Computed values

- cubic Ni4Cu3YO12 (Im-3, cubic): r²SCAN Curie temperature 414 K, mean field temperature 623 K, Curie Weiss temperature 623 K, magnon bandwidth 701 meV
- FeZn15 (P-6m2): r²SCAN largest spin moment within a sphere 2.71 μB
- tetragonal CrGaPdO6 (P42nm, tetragonal): r²SCAN gap slope with pressure 1.1 meV/GPa, calculated gap slope with log volume -0.26 eV, calculated least direct gap slope with log volume -0.24 eV, log moment slope with log volume 1.64, hydrostatic bulk modulus 230 GPa
- triclinic C10H14O4Pd (P-1, triclinic): r²SCAN+rVV10+SOC (remark: doubtful) mean electron mass 6.06 electron masses
- cubic IrRhSi (F-43m, cubic): r²SCAN elastic constant (C11) 451 GPa, elastic constant (C12) 150 GPa, elastic constant (C44) 27.9 GPa
- rhombohedral ZnCaAsI (R-3m, rhombohedral), shear strain of +5.4% between the [1-100] and [0001] directions: r²SCANh calculated smallest direct gap 1.627 eV
- TbAgSe2 (I41md): rev-vdW-DF2 volume 24.6 Å³ per atom
- orthorhombic RuTaSe4 (Pmn21, orthorhombic): r²SCAN+rVV10 states at Fermi level with spin-orbit coupling 0.15 per eV per atom
- monoclinic HgMgRbBr5 (C2/c, monoclinic): r²SCAN+rVV10 nearest neighbours (Mg–Br) 2.60 Å, nearest neighbours (Hg–Br) 2.63 Å, nearest neighbours (Rb–Br) 3.35 Å
- Mn5GeB2 (I4/mcm): r²SCAN elastic constant (C11) 290 GPa, elastic constant (C12) 66.8 GPa, elastic constant (C13) 73.6 GPa, elastic constant (C33) 165 GPa, elastic constant (C44) 139 GPa, elastic constant (C66) 125 GPa
- rhombohedral Ga4CdAs4S (R3m, rhombohedral): r²SCAN, static, by perturbation theory largest static d for like polarisations 103.56 pm/V, powder-averaged static d 73.63 pm/V
- trigonal barium metaantimonate (P-31m, trigonal), carbon-for-oxygen substitution: HSE (remark: further charges may be stable) transition level above valence band (-1/-2) 4.20 eV, transition level below conduction band (-1/-2) 0.63 eV
- Ag2ZrCl6 (R-3): LDA calculated smallest direct gap 2.585 eV
- F-43m AlSb (110) grown on Pmc21 ScAlN2 (110) [wurtzite (10-10)]: r²SCAN+rVV10 work of separation 1.36 J/m², shortest distance across 1.86 Å, interface dipole 2.18 eV
- RbKLi2Te2 (P4mm): r²SCAN+rVV10 energy of formation -1.25 eV per atom
- R-3 BiI3(0001) on Fm-3m BaF2(111): r²SCAN+rVV10 with HSE06 band edges valence offset (film less substrate) 2.12 eV
- double perovskite MoZnBa2O6: r²SCAN gap slope with pressure -10.6 meV/GPa, calculated gap slope with log volume 1.49 eV, calculated least direct gap slope with log volume -1.88 eV, hydrostatic bulk modulus 141 GPa
- TlIF6 (R-3m): r²SCAN shifted to the HSE06 gap refractive index at long wavelengths 1.77, electronic permittivity 3.15, refractive index at 589 nm 1.82, birefringence at long wavelengths 0.006, birefringence at 589 nm 0.014, Abbe number 22
- rhombohedral InScY2S6 (R3, rhombohedral), manganese-for-scandium substitution: r²SCAN with HSE06 band edges transition level above valence band (+3/+1) 0.55 eV, transition level below conduction band (+3/+1) 2.10 eV, transition level above valence band (+1/0) 0.92 eV, transition level below conduction band (+1/0) 1.72 eV, transition level above valence band (0/-1) 1.04 eV, transition level below conduction band (0/-1) 1.60 eV
- tetragonal NiSrPN (P4/nmm, tetragonal): r²SCAN width of hyperbolic range 0.45 eV, mean interband ε2 from 800 to 2500 nm 3.9
- orthorhombic BeLu2O4 (Pnma, orthorhombic): an estimate of Ce³⁺'s light (r²SCAN+U ΔSCF and a learned potential's force constants, scaled to measurement) estimated energy of Ce³⁺'s 5d-4f emission 2.75 eV
- Sc5HfAs6 (C2/m): r²SCAN absorption of a small sphere in water (400 to 700 nm) 12 μm²/μm³, absorption of a small sphere in water (700 to 1350 nm) 5.7 μm²/μm³
- NaCaAs (F-43m): HSE energy of formation -0.97 eV per atom
- hexagonal ZnPdPr (P-62m, hexagonal), Cr at infinite dilution: r²SCAN (remark: it replaces Zn; 4f moments left out) heat of solution at saturation 0.66 eV, change of volume 3.2 Å³ per solute atom, solute moment 3.8 μB
- rhombohedral Ni3Mg5O8(01-12) surface (R-3m, rhombohedral), terminated by Mg3NiO4 over Mg2Ni2O4, from the bulk band edges: r²SCAN+U surface electron affinity 0.99 eV
- monoclinic Nb6Ti2O11 (C2/m, monoclinic): r²SCAN+U density 6.10 g/cm³
- monoclinic C2I2F4 (P21/c, monoclinic): r²SCAN+rVV10 energy above hull 262 meV/atom, cohesive energy 3.74 eV/atom, density 3.71 g/cm³, formation energy with spin-orbit coupling -1.007 eV/atom
- monoclinic RuK2CsCl8 (P2/m, monoclinic): HSE calculated band gap 0.00 eV
- triclinic ordered Na0.5Li0.5InCl2 (P1, triclinic): r²SCAN+rVV10 hole mass (at 16° from b) 0.20 m_e, hole mass (at 16° from the normal to the bc plane) 0.82 m_e, hole mass (at 19° from the normal to the ab plane) 1.5 m_e
- trigonal ordered In0.25Ga0.75P0.25Sb0.75 (P3m1, trigonal), [0001] axis strained by +2%, remaining dimensions unchanged: GGA-PBEsol (remark: without LO-TO splitting) top optical phonon 319 cm⁻¹
- tetragonal PtCoFe2 (I-4m2, tetragonal): GGA-PBEsol lattice constant a 3.617 Å, lattice constant c 7.446 Å, density 12.47 g/cm³, mean distance to the nearest neighbour 2.558 Å, shortest distance between two atoms 2.558 Å
- epsilon-titanium(II) oxide, (0001) in-plane biaxial strain of +3%: LDA density of states within about 0.2 eV of the Fermi level 0.164 states/eV per atom